Compound, Symmetry, Case, Method, Result, experiment
Sc2 Se2 Te1, Immm, -, r2SCAN+rVV10 shifted to the HSE06 gap, index of refraction along a at a wavelength of 589 nm 4.19; refractive index for 589 nm light polarised parallel to the b-axis 3.44; index of refraction for c-polarized light (589 nm) 4.10, -
Br7 S1 Ta3, Cm, "bromine-site oxygen, site 4b at 0.18 0.25 0.27, in the growth that favours it most", r2SCAN+rVV10 with HSE06 band edges, formation energy ΔE_f with the Fermi level at the center of the bandgap 0.74 eV, -
Ba2 O8 Sr4 Ti1, I4/mmm, -, HSE06+BSE, binding energy E_b of the lowest-energy direct exciton 0.736 eV; refractive index at 589 nm including excitonic effects 2.038, -
NaTmGe2O6, C2/c, -, r²SCAN, density-of-states mass of conduction electrons 0.43 m_0; effective conduction band density of states (300 K) 7e+18 per cm³; gap to the next-higher conduction band 1.85 eV; hole effective mass m_h* 6.3 m_0; m_dh* 7.5 m_0; effective density of states for holes at room temperature 5.2e+20 per cm³, -
8H-BaMnO3, P63/mmc, -, r2SCAN+U, ω_max 726 1/cm; average phonon wavenumber 338 1/cm; Debye temperature θ_D from the average phonon frequency 649 K; max. phononic bandgap width 0 1/cm; ZPVE 62.9 meV/atom; gravimetric heat capacity at constant volume (298 K) 0.405 J g⁻¹ K⁻¹, "BaMnO3 (15R hexagonal perovskite, R-3m): Debye temperature 358 K (ceramic, calorimetric, relaxation calorimetry)"
Al2 Pt4 Sc1 Y1, P6̄m2, -, r²SCAN, incompressibility 148 GPa, -
As1 La1 O4, I4₁/amd, -, r²SCAN, C11 201 GPa; C12 35.8 GPa; C13 85.5 GPa; C33 271 GPa; C44 42.0 GPa; C66 7.7 GPa, -
Cu2 Ge1 La1 N1, Cmcm, -, r²SCAN, average La Bader charge 1.75 e; average Cu Bader charge 0.13 e; average Ge Bader charge -0.45 e; average N Bader charge -1.56 e, -
alpha-VIr, -, -, r²SCAN, unit-cell edge length a 5.745 Å; lattice parameter b 6.733 Å; c 2.812 Å, "a = 5.791, b = 6.756, c = 2.796 Å (diffraction, on the paper's own axes)"
Mg2Pd5GaSi2, P4/mbm, -, r²SCAN, real dielectric function ε_1(633 nm) -4.8; imaginary part of the dielectric function at 633 nm 13, -
As6 Ru7 Sc4, Im3̄m, -, r²SCAN, energy span of the magnon dispersion 111 meV, -
Ca4Te2SeS, P2/m, at 300 K, r2SCAN+rVV10, "κ_lat (a axis) 5.8 W/mK; κ_L,b 6.1 W/mK; lattice thermal conductivity along the c axis 5.9 W/mK", -